Within DFT (r2SCAN), trigonal CTiV in P3m1, no. 156 (1 + 1 superlattice) is found to have a volume of 11.8 Å³/atom.
Sr4AgSn8 in Pmm2 was studied in DFT (r2SCAN), where its volume equals 31.4 Å³/atom.
Within DFT (r2SCAN), tetragonal Ga₂CuPdLa in I4̄m2, no. 119 is found to have a volume of 19.1 Å³/atom.
monoclinic IrBiI₆ in C2, no. 5 was studied in r2SCAN+rVV10, where its volume equals 38.6 Å³/atom.
Within DFT (r2SCAN), orthorhombic ZnRhPr in Pnma, no. 62 is found to have a volume of 20.2 Å³/atom.
trigonal Ir₂HfSc₂ in P3̄m1, no. 164 was studied in MACE-MPA-0 (machine-learned potential), where its volume equals 20.0 Å³/atom.
Within r2SCAN+D3(BJ), dimorphite (As₄S₃) in Pnma, no. 62 (+0.5% biaxial strain in the (001) plane) is found to have a volume of 26.4 Å³/atom. As measured, unstrained As4S3 (Pnma) has a volume of 26.08 Å³/atom (diffraction).
Within DFT (r2SCAN), hexagonal Rh₃Mn₂La in P6/mmm, no. 191 is found to have a volume of 17.6 Å³/atom.
orthorhombic FeVGe in Ima2, no. 46 was studied in DFT (r2SCAN), where its volume equals 13.2 Å³/atom.
Within DFT (PBEsol), trigonal K₂CsCl₃ in P3̄m1, no. 164 is found to have a volume of 33.6 Å³/atom.
Within SevenNet-l3i5 (machine-learned potential), Co6BSnPb in P42/mmc is found to have a volume of 12.4 Å³/atom.
Cs2CaHgCl6 in Fm-3m was studied in r2SCAN+rVV10, where its volume equals 30.2 Å³/atom.
K2CrO4 in Pnma was studied in DFT (LDA), where its volume equals 15.1 Å³/atom. In the lab, it shows a volume of 16.84 Å³/atom (diffraction).
AgCrOF4 in P-1 was studied in r2SCAN+U, where its volume equals 12.8 Å³/atom.
Within DFT (r2SCAN), triclinic Al₃₁GdO₄₈ in P1, no. 1 is found to have a volume of 8.5 Å³/atom.
orthorhombic Re₄Ti₃Si in Pmmm, no. 47 was studied in DFT (r2SCAN), where its volume equals 14.5 Å³/atom.
Within DFT (r2SCAN), tetragonal Cu₂La₂AsO₂Se in P4mm, no. 99 is found to have a volume of 18.3 Å³/atom.
CaLuAlO4 in Pnma was studied in hybrid DFT (HSE06), where its volume equals 13.3 Å³/atom.
monoclinic AlZnLa₄ in C2/m, no. 12 was studied in DFT (r2SCAN), where its volume equals 30.8 Å³/atom.
Within DFT (r2SCAN), hexagonal TiSi₂C₃ in P6₃mc, no. 186 (+1% uniaxial strain along [0001]) is found to have a volume of 11.3 Å³/atom.
Co2AlSn2 in P-3m1 (+1% biaxial strain in the (10-10) plane) was studied in BLYP, where its volume equals 17.6 Å³/atom.
Within DFT (r2SCAN), tetragonal NbRb₂FrTe₄ in I4̄2m, no. 121 is found to have a volume of 46.4 Å³/atom.
Within vdW-DF-cx, TaNO2F6 in C2/m (at 1 GPa) is found to have a volume of 12.5 Å³/atom.
ScNi4Cu in F-43m (at 4 GPa) was studied in hybrid DFT (HSE06), where its volume equals 12.0 Å³/atom.
Ba2HoNbO6 in Fm-3m was studied in DFT (r2SCAN), where its volume equals 15.0 Å³/atom.
monoclinic Y₇LaO₁₂ in C2/c, no. 15 was studied in hybrid DFT (HSE06), where its volume equals 15.2 Å³/atom.
Within DFT (r2SCAN), monoclinic Al₂GaPd in P2₁/m, no. 11 is found to have a volume of 16.0 Å³/atom.
Within DFT (r2SCAN), rhombohedral SnCaF₆ in R3̄, no. 148 is found to have a volume of 17.1 Å³/atom.
smirnite (Bi₂O₅Te) was studied in HSE06+D3, where its volume equals 16.0 Å³/atom. Measurements on Bi2O5Te (Aem2) find a volume of 16.48 Å³/atom (diffraction).
MgCN2 in R-3m (+1% uniaxial strain along [0001]) was studied in DFT (PBEsol), where its volume equals 10.9 Å³/atom.
Within SevenNet-l3i5 (machine-learned potential), triclinic Zn₂Ag₃Cu₃Ba₈ in P1, no. 1 is found to have a volume of 35.2 Å³/atom.
orthorhombic TlLi₂ in Cmcm, no. 63 was studied in DFT (r2SCAN), where its volume equals 18.9 Å³/atom.